With DFT (r2SCAN), we obtain for Tc3NpC (Pm-3m) a ΔEf of -0.1 eV atom⁻¹.
With DFT (PBEsol), we obtain for 3C-GaP (-1.6% biaxial strain in the (001) plane) a K0 of 92 GPa. In experiments on unstrained GaP (F-43m), the bulk modulus is 89.8 GPa (adiabatic, ultrasonic).
With HSE (33% exact exchange) defect energies in mass action, we obtain for ZnTe with 10^17.5 phosphorus dopant atoms per cubic centimetre, synthesized at 500 °C with the anion share set to 0.6 (remark: an upper limit) a log₁₀(compensating charge density/cm⁻³) of 12.
Calculations on CuYO2 (R-3m) (on the lattice of LaCuO2) with DFT (PBE) yield a me* of 0.76 m₀.
With DD-r2SCANH with spin-orbit coupling, we obtain for Al2Rb2Se3S (Cm) a calculated band-gap energy of 5.1 eV.
Calculations on B2NP (P-4m2) (+0.5% uniaxial strain along [001]) with GW (G₀W₀@PBEsol) yield a calculated band-gap energy of 1.3 eV.
Calculations on KBi (P21/c) with r2SCAN+rVV10 yield a ΔEf of -0.5 eV atom⁻¹.
With DFT (PBE), we obtain for rocksalt VH (Fm-3m) a net magnetization of 0.0 μB per atom.
With DFT (PBE), we obtain for CdGeN2 (R-3m) (remark: without LO-TO splitting) an ω_max(Γ) of 570 cm-1.
Calculations on a nanosheet of ZrHf2Se6 (C2/m) (2 layers) with PBE+D3(BJ) yield an energy of cleavage of 0.5 J/m².
With DFT (r2SCAN), we obtain for PaCrBa2O6 (Fm-3m) a density of 7.43 g/cm3 and a cohesive energy of 6.40 eV atom⁻¹.
Calculations on Zr5Te3 (P6_3/mcm) with DFT (r2SCAN) yield a net magnetization of 0.0 μB per atom.
With r2SCAN+U, we obtain for Mn2Rb3F9 (C2) (remark: the magnetic order is undecided) a maximum local magnetic moment of 3.23 μB, a μ0M of 0.43 T and a FM stabilisation energy against the most favourable competing order of 0.0 meV per magnetic atom.
Calculations on Sb2S3 (Fdd2) with DFT (r2SCAN) yield a volume per atom of 30 Å^3/atom. Measurements on Sb2S3 (Pnma) find a volume of 24.37 Å³/atom (diffraction).
Calculations on wolframite-type WMgO4 (P2/c) with r2SCAN with independent particles and HSE06's gap, where absorption reaches 1 per μm (remark: by direct transitions alone, 0.07 eV above the indirect gap) yield a photon energy at which the absorption coefficient reaches 1 μm⁻¹ of 4.95 eV.
Calculations on TaAcO4 (Cmc2_1) with r2SCAN+rVV10 yield a ΔEf of -3.6 eV atom⁻¹.
Calculations on IrRhZnGe (F-43m) with PW91 yield an electronic density of states near the Fermi level (within about 0.2 eV) of 0.454 states/eV per atom and a Fermi-surface average of vF of 3.635 10⁵ m/s.
With DFT (r2SCAN), we obtain for Zr3HfN4 (Cmmm) a softest optical mode frequency at q = 0 (negative if unstable) of 130.3 cm-1.
With r2SCAN+rVV10, we obtain for Ni2Mg3CaH8 (C2/c) a volume per atom of 10 Å^3/atom.
With DFT (r2SCAN), we obtain for NiAs2O6 (P-31m) a maximum local magnetic moment of 1.71 μB, a μ0M of 0.00 T and a FM stabilisation energy against the most favourable competing order of -11 meV per magnetic atom. When it is measured, the ordered moment is 2.11 μB (for Ni, neutron powder diffraction).
Calculations on KTaO3 (Pm-3m) (-1.2% biaxial strain in the (001) plane) with DFT (PBEsol) yield a total energy per atom referenced to zero strain of 6.258 meV per atom and a mean biaxial stress (tension positive) of -6.508 GPa.
Calculations on ZrGe (Fm-3m) with DFT (r2SCAN) yield a density of 6.65 g/cm3, a cohesive energy of 5.63 eV atom⁻¹ and a N(EF) of 0.20 per eV per atom.
With DFT (r2SCAN), we obtain for Rh2ZnH2 (I4/mmm) a ΔEf of -0.1 eV atom⁻¹.
With r2SCAN+rVV10, we obtain for Yb2Ca2Sb2O (I4/mmm) a K0 of 59 GPa.
Calculations on CaZnC2O6 (I-42d) with DFT (r2SCAN) yield a ΔEf of -1.9 eV atom⁻¹.
With DFT (PBEsol), we obtain for AlTi (I4_1/amd) a lattice parameter along the a axis of 3.822 Å, a unit-cell edge length c of 8.736 Å, a density of 3.896 g/cm3 and an average nearest-neighbor distance ⟨dNN⟩ of 2.702 Å. When AlTi (P4/mmm) is measured, the density is 3.9 g/cm³.
With DFT (PBE), we obtain for Be5Ca4B2N8 (Cmm2) a volume per atom of 11 Å^3/atom.
With DFT (r2SCAN), we obtain for WCoB (Pnma) a density of 13.92 g/cm3, a decomposition energy (negative if stable) of -16 meV per atom, a cohesive energy of 6.67 eV atom⁻¹ and a N(EF) of 0.20 per eV per atom. In experiments on it, the density is 13.69 g/cm³.
With MS2, we obtain for substitutional nitrogen on the oxygen site (site 1 of 3) in CoMg4O5 (R-3m) (20% N) a net spin magnetization integrated over the cell of 0.000 μB and a maximum spin magnetic moment on a single atom of 0.000 μB.
Calculations on Janus SnSSe (P3m1) (+3% biaxial strain in the (0001) plane) with PBE+D3(BJ) yield a lattice parameter along the a axis of 3.866 Å, a unit-cell edge length c of 5.690 Å, a density of 5.180 g/cm3, an average nearest-neighbor distance ⟨dNN⟩ of 2.675 Å, a shortest bond length from S to its first coordination sphere of 2.649 Å and a distance from S to its farthest first-shell neighbor of 2.649 Å.
With DFT (r2SCAN), we obtain for substitutional zinc on the gallium site in A15 GaMo3 (12.5% Zn) an electronic density of states near the Fermi level (within about 0.4 eV) of 0.414 states/eV per atom.
With DFT (PBEsol), we obtain for MgBeSe2 (P3m1) a softest optical mode frequency at q = 0 (negative if unstable) of 66.62 cm-1, an average lattice thermal conductivity at 300 K of 15.22 W/mK, an in-plane (⊥ c) lattice thermal conductivity at 300 K of 16.73 W/mK, a κL along the c axis at 300 K of 12.20 W/mK and an average lattice thermal conductivity of the isotopically pure crystal at 300 K of 16.47 W/mK.